Crystal; Space group; Method; Remark; Lattice constant a [Å]; Lattice constant b [Å]; Lattice constant c [Å]; Cell angle β [degrees]; expt.
F5Nb; C2/m, no. 12; HSE06; it relaxed far from the starting structure; 10.394; 15.369; 5.746; 93.76; a = 9.486, b = 14.297, c = 4.989 Å (single crystal, 100 K, single-crystal XRD, on the paper's own axes)